First-principles data

[hybrid DFT (HSE06)] (100) perovskite IrSrO3 surface, 8.4 Å thick film (remark: doubtful: the cells may differ in a second way, such as a distortion that only some of them made, so their differences needn't come from the stated change): E_vac − E_F = 4.92 eV [experiment: IrSrO3 (orthorhombic perovskite, Pnma): work function 5.3 eV (film, XPS secondary electron cut-off)]
[DFT (r2SCAN)] CaIn in I4/mmm, (110) surface, ending in In over 2 Ca: E_vac − E_F = 3.32 eV
[DFT (r2SCAN)] (111) cubic Ni2MnMg3 surface in #227, Mn termination above 3 Mg: E_vac − E_F = 3.46 eV
[DFT (r2SCAN)] (310) tetragonal Zn5V4 surface in #139: E_vac − E_F = 3.66 eV
[OFR2] Ca4ZnAl in P4/mmm, (110) surface, 13.0 Å film: E_vac − E_F = 3.02 eV
[DFT (r2SCAN)] V6MnGa in Pm-3, (111) surface, ending in half a plane of Ga over 3 V: E_vac − E_F = 3.76 eV
[DFT (r2SCAN)] (0001) hexagonal Ga4LaSr surface in #191: E_vac − E_F = 1.91 eV
[DFT (r2SCAN)] (021) orthorhombic Rh5RuY6 surface in #65, a half layer of Rh termination above Y, Rh, Y, Rh, Y and Ru: E_vac − E_F = 3.12 eV